Calculated properties

At the r²SCAN+rVV10 level, CrAt3 [R-3] shows a volume per atom of 37.1 Å3/atom.

At the r2SCAN level, SrRh2PdGa4 [R-3m] shows a volume per atom of 18.1 Å3/atom.

According to SCAN+rVV10, YHBrI [P63mc] has a volume per atom of 24.4 Å3/atom.

At the r²SCAN+rVV10 level, Ti2SbTe [P-6m2] shows a volume per atom of 22.0 Å3/atom.

According to PET-OMat-S (machine-learned potential), NiAg2Cu5 [Pmmm] has a volume per atom of 13.2 Å3/atom.

According to SCAN+rVV10, Si2CGe [Fmm2] (uniaxial strain ε = -0.8% along [001]) has a volume per atom of 16.2 Å3/atom.

According to r2SCAN, Y9Mg5Rh4 [P4/mmm] has a volume per atom of 24.7 Å3/atom.

Experiment gives NaAu3Ge (Pa-3) a volume of 18.35 Å³/atom (diffraction). At the r2SCAN level, NaAu3Ge [Pa-3] shows a volume per atom of 18.8 Å3/atom.

At the rVV10 level, ScSiS3 [P-31m] shows a volume per atom of 21.7 Å3/atom.

At the r2SCAN level, Sc3RuGa3Ge2 [P-62m] shows a volume per atom of 17.4 Å3/atom.

As measured, MnCo2Sn (Fm-3m) has a volume of 13.57 Å³/atom (diffraction). At the PBEsol level, MnCo2Sn [Fm-3m] shows a volume per atom of 12.8 Å3/atom.

According to HSE06, Cd3Zn2Sn [P4/mmm] has a volume per atom of 20.9 Å3/atom.

At the r²SCAN+rVV10 level, Ba8BiAs3I4 [R-3m] shows a volume per atom of 42.5 Å3/atom.

At the mBEEF level, Rh3In [P63/mmc] shows a volume per atom of 14.9 Å3/atom.

At the r²SCAN+rVV10 level, Ta5Sn2Si [I4/mcm] shows a volume per atom of 17.7 Å3/atom.

At the r²SCAN+rVV10 level, GeWO5 [Cc] shows a volume per atom of 10.9 Å3/atom.

According to r²SCAN+rVV10, KHgSb [P63/mmc] has a volume per atom of 33.5 Å3/atom.

According to HSE06, K3NaCl8F4 [I4/mmm] has a volume per atom of 24.1 Å3/atom.

At the r2SCAN level, La2MgIr3Ga4 [P-4m2] shows a volume per atom of 19.6 Å3/atom.

At the r2SCAN level, La2Zn5Si3 [P-4m2] shows a volume per atom of 18.8 Å3/atom.

At the PET-MAD-S 1.6 (machine-learned potential) level, ordered Hf0.5Ti0.5Au [P4mm] (-0.75% (001) biaxial strain) shows a volume per atom of 18.0 Å3/atom.

At the PET-MAD-S 1.6 (machine-learned potential) level, Sc2Cu2Sn [P4/mbm] shows a volume per atom of 17.9 Å3/atom.

According to HSE12, Cu2Ga2Sn [P-3m1] has a volume per atom of 17.7 Å3/atom.

According to r2SCAN, Pt3Ga7 [Im-3m] has a volume per atom of 17.0 Å3/atom.

According to PET-OMAD-S (machine-learned potential), CaAg2In [Fm-3m] has a volume per atom of 20.7 Å3/atom.

At the PBEsol level, MgAgS2O6 [C2/m] shows a volume per atom of 13.2 Å3/atom.

At the r²SCAN+rVV10 level, Cs2BaPb2S4 [C2/m] shows a volume per atom of 34.3 Å3/atom.

At the rSCAN level, TaSn [P63/mmc] shows a volume per atom of 27.3 Å3/atom.

According to r2SCAN, ScNi4Zn [F-43m] (+0.75% (001) biaxial strain) has a volume per atom of 12.5 Å3/atom.

At the r2SCAN level, CoRhGe [P4/nmm] shows a volume per atom of 13.3 Å3/atom.

In experiments on C8H5FeNO2S (P-1), the volume is 12.48 Å³/atom (100 K, diffraction). According to r²SCAN+rVV10, C8H5FeNO2S [P-1] has a volume per atom of 11.9 Å3/atom.

In the lab, NaAsSe2 (Pc) shows a volume of 25.47 Å³/atom (100 K, diffraction). According to r2SCAN, NaAsSe2 [R3m] has a volume per atom of 23.3 Å3/atom.